DFT results

CsK2Au7 (Cmmm)
functional: r²SCAN
shear modulus: 14 GPa
Young modulus: 38 GPa

Fm-3m Ni(100) on P213 RuSi(100)
functional: r2SCAN+rVV10
shortest interatomic distance across the interface: 2.25 angstrom
interface dipole potential: 0.480 eV

Pu₂UF₈ (C2/m, monoclinic)
functional: r2SCAN+U
average volume per atom: 18.2 Å3/atom

SnNpTl₂S₄ (P2/m, monoclinic)
functional: r2SCAN+rVV10
abs(m_spin) on Np (SOC): 2.83 μB

PdIrNi₄ (P4/mmm, tetragonal)
functional: r²SCAN
ε_1 at 633 nm: -20
imaginary relative permittivity (2nk) at 633 nm: 21

Hg₂AgBS₄ (Pmn2₁, orthorhombic), CB electrons
functional: r2SCAN + SOC
thermopower S with 1e+18 carriers/cm³ at 600 K: -344 uV/K
thermopower S with 1e+19 carriers/cm³ at 600 K: -164 uV/K
thermopower S with 1e+20 carriers/cm³ at 600 K: -54 uV/K

Ga2Te5 (I4/m), Ga vacancy, in the growth that favours it most
functional: r2SCAN+rVV10 with HSE06 band edges
formation energy ΔE_f with the Fermi level at the center of the bandgap: 1.03 eV

RuRhNi3Al5 (P4mm)
functional: SCAN
remark: doubtful: it includes the strain energy of another functional's geometry
E_f: -0.92 eV atom⁻¹

GaCu₄Ni (C2/m, monoclinic)
functional: r²SCAN
remark: metallic, and in good metals electrons carry most of the heat
B/G ratio: 3.13
v_l: 5.09 km/s
transverse elastic wave velocity v_t: 2.41 km/s
mean sound speed: 2.71 km/s
Debye temperature: 356 K
minimum lattice contribution to the thermal conductivity: 1.1 W m⁻¹ K⁻¹

Tm5NiPb3 (P63/mcm)
functional: r²SCAN
ε″ (interband, 0.5 eV): 55
ε″ (interband, 0.75 eV): 40
ε″ (interband, 1 eV): 25
ε″ (interband, 1.25 eV): 20
ε″ (interband, 1.5 eV): 20
ε″ (interband, 2 eV): 17

a-In₀.₅₂Ga₀.₂₃Sn₀.₁₉Zn₀.₀₆O₁.₅₆₅
functional: r2SCAN+rVV10
remark: a learned potential made the glass
density (d): 6.450 g/cm³
Young modulus: 108.287 GPa
average cation CN: 5.384
average nearest-neighbor bond length: 2.078 angstrom
formation energy: -1.820 eV atom⁻¹

Zr₇HfTi (P-6m2, hexagonal)
functional: r2SCAN+rVV10
average volume per atom: 22.0 Å3/atom

Ga₂Ru₂Mg (P4/mbm, tetragonal)
functional: r²SCAN
average volume per atom: 15.0 Å3/atom

chalcopyrite In₀.₅Ga₀.₅P, neutral phosphorus vacancy defect, P-rich
functional: r²SCAN
defect formation energy: 3.34 eV

Ti6CoGe2 (P-62m)
functional: r²SCAN
C11: 248 GPa
C12: 82.9 GPa
C13: 109 GPa
C33: 166 GPa
C44: 95.8 GPa

ZnCu₃Y₂ (Cm, monoclinic)
functional: r²SCAN
hyperbolic bandwidth: 0.00 eV
mean ε2 over 800–2500 nm (interband only, no Drude term): 49

AgY₄La₃ (P4/mmm, tetragonal)
functional: r²SCAN
abs. cross section per particle volume (small sphere in water, 400–700 nm): 18 μm²/μm³
abs. cross section per particle volume (small sphere in water, 700–1350 nm): 4.8 μm²/μm³

RbBrF6 (R-3m), -1.5% biaxial strain in the (10-10) plane
functional: r²SCAN
remark: without LO-TO splitting
highest-frequency Γ mode without LO–TO splitting: 565 cm^-1
lab value: unstrained RbBrF6 (R-3): highest zone-centre phonon 564 cm⁻¹ (powder, Raman spectroscopy at room temperature)

Ra₂NpCmO₆ (C2/m, monoclinic)
functional: r²SCAN
M_tot: 0.00 μB per formula unit

RhBi₂AgO₆ (R3, rhombohedral)
functional: r²SCAN
E_f: -0.92 eV atom⁻¹

zincblende CdS (F-43m, cubic), 3d core orbital of cadmium, reference: cadmium, in space group 194
functional: r²SCAN
E_B referred to the valence-band maximum (VBM): 404.00 eV
BE shift: -1.20 eV
initial-state term of the binding energy shift ΔE_B: -2.35 eV
screening correction to the initial-state core-level shift: 1.15 eV

Ag2MgF8 (P21/c)
functional: r²SCAN
distance to the convex hull: 0.0 meV atom⁻¹
cohesive energy E_c: 3.21 eV atom⁻¹
theoretical density: 4.45 g/cm³

La₆GeP₂Te₃ (C2/m, monoclinic)
functional: r2SCAN+rVV10
mean Bader basin volume V_Bader of La: 23.7 Å³
mean Bader basin volume V_Bader of Ge: 36.6 Å³
mean Bader basin volume V_Bader of P: 33.9 Å³
mean Bader basin volume V_Bader of Te: 42.3 Å³

Ta₂Si (I4/mcm, tetragonal), -3% biaxial strain in the (001) plane
functional: PET-OMAD-S (machine-learned potential)
wavenumber of the lowest-lying optical phonon at the Brillouin zone centre (negative if imaginary): 69.59 cm^-1

ScZrPtCu (F-43m)
functional: r²SCAN
ε_1 at 633 nm: -3.1
imaginary relative permittivity (2nk) at 633 nm: 7.1

TiCoCuS₄ (Imma, orthorhombic)
functional: r²SCAN
Cu-3d N(E_F) per eV per Cu atom: 0.027
Co-3d N(E_F) per eV per Co atom: 0.011
Ti-3d N(E_F) per eV per Ti atom: 0.098
S-3p N(E_F) per eV per S atom: 0.022

AlMg (Pmma, orthorhombic)
functional: r²SCAN
Al-3p N(E_F) per eV per Al atom: 0.38

TeO₂ (Fdd2, orthorhombic)
functional: GGA-PBEsol
remark: doubtful: it relaxed to a cell whose proportions differ from the given one's by over 8%
wavenumber of the lowest-lying optical phonon at the Brillouin zone centre (negative if imaginary): 139.4 cm^-1

InAu₈Ag₃ (P2/m, monoclinic)
functional: r²SCAN
ε″ (interband, 0.5 eV): 84
ε″ (interband, 0.75 eV): 33
ε″ (interband, 1 eV): 15
ε″ (interband, 1.25 eV): 8.3
ε″ (interband, 1.5 eV): 6.0
ε″ (interband, 2 eV): 3.8

Ni₃Mg₂Si₅ (Cmc2₁, orthorhombic)
functional: r²SCAN
mean Bader effective charge Q_B of Mg: 1.65 e
mean Bader effective charge Q_B of Ni: -1.03 e
mean Bader effective charge Q_B of Si: -0.04 e

Pd₂RhNiMg₄Sb₄ (I222, orthorhombic), on the lattice of Mg4NiRhCo2Sb4
functional: HSE
calculated energy gap: 0.00 eV

AlCu₂La (P6₃/mmc, hexagonal)
functional: r²SCAN
ε″ (interband, 3 eV): 8.0
ε″ (interband, 5 eV): 7.0